First-principles data

Calculations on cubic titanium monocarbide (space group Fm-3m, #225) (on the lattice of ZrC) with PET-MAD-S 1.6 (machine-learned potential) yield a bulk modulus of 107 GPa. Experiment gives unstrained TiC (NaCl structure, Fm-3m) a bulk modulus of 242 GPa (from elastic constants).
With PBE+D3(BJ), we obtain for a nanosheet of trigonal WSSe (space group P-3m1, #164) (2 layers) a cleavage energy of 0.6 J/m².
With DFT (PBEsol), we obtain for orthorhombic silicon carbide (space group Imm2, #44) a volume of 11 Å³ per atom. Experimentally, SiC (R3m) has a volume of 10.33 Å³/atom (diffraction).
Calculations on hexagonal NbMnB (space group P-62m, #189) with r2SCAN meta-GGA yield a volume of 11 Å³ per atom.